Calculations on TiW<sub>2</sub>N<sub>3</sub> (space group P-6m2) with PBE yield a calculated bandgap energy of 0.00 eV.
With PBE, we obtain for LaIrSi (space group P4/nmm) (no spin) an E<sub>f</sub> of -0.93 eV per atom.
Calculations on Cu<sub>2</sub>TiAl (space group Fm-3m) with r2SCAN yield a calculated density of 6.27 g/cc, an energy relative to competing phases of -40 meV/atom, an E<sub>coh</sub> of 4.35 eV per atom and a density of states at the Fermi level of 0.40 per eV per atom.
Calculations on FrRa<sub>2</sub>SbBr<sub>2</sub> (space group P6<sub>3</sub>/mmc) with r2SCAN+rVV10 yield a calculated density of 5.64 g/cc and an energy relative to competing phases of 34 meV/atom.
With r2SCAN, we obtain for Nb8S (space group Amm2) an atomic volume of 17.6 A^3/atom.
Calculations on RuIrP (space group P4/nmm) with r2SCAN yield an atomic volume of 14.1 A^3/atom.
Calculations on K4Pt3 (space group P63/m) with a learned potential, on a structure that the potential relaxed and DFT didn't yield an equilibrium volume V<sub>0</sub> from ML force field relaxation only (no DFT relaxation) of 36.06 A^3/atom, a formation energy from a machine-learning potential on its own relaxed structure without DFT relaxation of 0.147 eV per atom and an energy relative to competing phases from a machine-learning potential, on a geometry optimized with the potential but not with DFT of 235 meV/atom.
Calculations on EuGe2-type strontium digermanide with PBEsol yield a cell parameter a of 4.111 Å, a length of lattice vector c of 5.071 Å, a calculated density of 5.211 g/cc and a mean nearest-neighbour distance of 2.756 Å. In experiments on it, a = 4.104, c = 5.165 Å (experimental value quoted from Evers et al.).
Calculations on a titanium atom occupying a niobium lattice site (site 2 of 2) in LaYNb<sub>2</sub>O<sub>8</sub> (space group C2) (1 in 4) with PBEsol yield a calculated largest energy gap near the Fermi level of 3.461 eV and a calculated gap between the highest occupied and lowest unoccupied levels of 0.000 eV.
Calculations on BN (boron nitride) (space group P-6m2) (-2% biaxial strain in the (0001) plane) with GW (G0W0 from PBE) yield a calculated minimum direct band gap of 6.344 eV. In experiments on BN (hexagonal (h-BN), P63/mmc), the smallest direct gap is 6.45 eV (film, doped, 300 K, photocurrent excitation spectroscopy).
Calculations on inverse spinel dimagnesium titanate (space group Imma) with r2SCAN yield a calculated density of 3.56 g/cc, an energy relative to competing phases of 26 meV/atom and an E<sub>coh</sub> of 5.92 eV per atom. Experiment gives Mg2TiO4 (Fd-3m) a density of 3.52 g/cm³ (293 K).
With PBE+D3, we obtain for Be (space group P63/mmc) (at 10 GPa) an atomic volume of 7.1 A^3/atom. Experimentally, Be (P63/mmc) at ambient pressure has a volume of 8.11 Å³/atom (diffraction).
Calculations on CeCoC<sub>2</sub> (space group Cc) with r2SCAN yield a calculated density of 7.25 g/cc, an energy relative to competing phases of -95 meV/atom, an E<sub>coh</sub> of 6.31 eV per atom and a density of states at the Fermi level of 0.65 per eV per atom.
With PBE+U, we obtain for KBaMo2O6 (space group F-43m) a maximum local magnetic moment of 1.59 Bohr magnetons, a saturation magnetisation μ_0M_s of 0.00 T and a lowest energy among non-FM spin configurations, referenced to FM of -102 meV per magnetic atom.
Calculations on a sheet of HfZrSe4 (space group C2/m) (2 layers) with HSE06@PBE yield a surface ionization potential (IP) of 5.88 eV.
With r2SCAN, we obtain for Li<sub>4</sub>OsH<sub>6</sub> (space group R-3c) a calculated density of 3.75 g/cc, an energy relative to competing phases of -61 meV/atom and an E<sub>coh</sub> of 3.05 eV per atom.
With r2SCAN, we obtain for LuPt (space group Pnma) a calculated density of 14.85 g/cc, an E<sub>coh</sub> of 6.39 eV per atom and a density of states at the Fermi level of 0.519 per eV per atom.
With PBEsol, we obtain for LaLuO<sub>3</sub> (lanthanum lutetium oxide) (space group P-6m2) an E<sub>f</sub> of -3.32 eV per atom.
Calculations on VPd<sub>2</sub> (space group Immm) with PET-OMAD-S (machine-learned potential) yield an atomic volume of 13.8 A^3/atom. As measured, it has a volume of 14.18 Å³/atom (diffraction).
With r2SCAN, we obtain for FeSeS (space group P213) an atomic volume of 14.6 A^3/atom.
With r2SCAN+rVV10, we obtain for Li<sub>4</sub>SrBi<sub>2</sub>Te (space group P4/mmm) a magnetic moment of 0.00 μ_B/atom.
Calculations on BaPd2P2 (space group I4/mmm) with PBEsol (remark: without LO-TO splitting) yield a highest phonon wavenumber at q = 0 (without LO–TO splitting) of 289 cm⁻¹.
Calculations on CsKHCl (space group P4mm) (+1.2% uniaxial strain along [001]) with SevenNet-l3i5 (machine-learned potential) yield a strain energy E<sub>s</sub> of 0.264 meV/atom and a σ (uniaxial, tension positive) of 0.203 GPa.
With r2SCAN, we obtain for Mn<sub>4</sub>Fe<sub>5</sub>Ga<sub>2</sub>Ge<sub>3</sub> (space group Cmmm) a calculated density of 7.68 g/cc, an energy relative to competing phases of 52 meV/atom, an E<sub>coh</sub> of 3.94 eV per atom and a density of states at the Fermi level of 0.51 per eV per atom.
Calculations on CaRuRh (space group Cmcm) with r2SCAN yield an E<sub>f</sub> of -0.20 eV per atom.
Calculations on a sheet of Ge2TeSe (space group Pmc21) (2 layers) with rev-vdW-DF2 (remark: doubtful: the cells may differ in a second way, such as a distortion that only some of them made, so their differences needn't come from the stated change) yield a cleaving energy of 0.44 J m-2.
Calculations on Ag<sub>2</sub>MoO<sub>3</sub>(TeO<sub>3</sub>) (space group R3) with r2SCAN yield a calculated density of 6.26 g/cc, an energy relative to competing phases of 71 meV/atom and an E<sub>coh</sub> of 4.24 eV per atom.
Calculations on orthorhombic lanthanum orthoborate with r2SCAN+rVV10 yield a min. optical phonon freq. of 105 cm⁻¹, a wavenumber of the highest vibrational mode at the Brillouin zone center with TO–LO splitting of 1392 cm⁻¹, a total width of the hyperbolic bands of 318 cm⁻¹ and an ω<sub>min</sub> of the polar optical modes of 138 cm⁻¹.
With PET-OMat-S (machine-learned potential), we obtain for ordered AlAs<sub>0.5</sub>Sb<sub>0.5</sub> (space group R3m) (+2.4% shear strain between [0001] and [1-100]) a strain energy E<sub>s</sub> of 1.318 meV/atom and a shearing stress (τ) of 0.660 GPa.
Calculations on Ba<sub>6</sub>N<sub>2</sub>Po<sub>3</sub> (space group R-3c) with r2SCAN+rVV10 yield a calculated density of 6.36 g/cc and an E<sub>coh</sub> of 4.14 eV per atom.
Calculations on CdMoTeO<sub>6</sub> (cadmium telluromolybdate) (space group P-42<sub>1</sub>m) with r2SCAN+rVV10 yield a pressure derivative of the average refractive index (dn/dP) of 14.42 10⁻³ per GPa, a maximum stress-optic constant C of 24.8 per TPa, a highest AO figure of merit for longitudinal acoustic waves of 26.8 10⁻¹⁵ s³/kg and a highest value of the Brillouin figure n⁷p²/(ρv) of 395.2 10⁻⁹ m² s/kg.
Calculations on Sc<sub>5</sub>NiSi<sub>4</sub> (space group Cmcm) with r2SCAN yield a calculated density of 3.65 g/cc, an energy relative to competing phases of 68 meV/atom, an E<sub>coh</sub> of 5.14 eV per atom and a density of states at the Fermi level of 0.71 per eV per atom.